DFT results

In the lab, MnV2O6 (C2/m) shows a smallest direct gap of 1.44 eV (powder, diffuse reflectance). We ran r2SCAN+U on brannerite-type MnV2O6 (C2/m) and found that its calculated Eg^dir is 1.44 eV.
We ran r2SCAN+rVV10 on AgTaCl7 (P1) and found that its density ρ is 3.94 g cm⁻³, its ΔE vs. competing phases is 23 meV per atom and its atomization energy per atom is 3.57 eV atom⁻¹.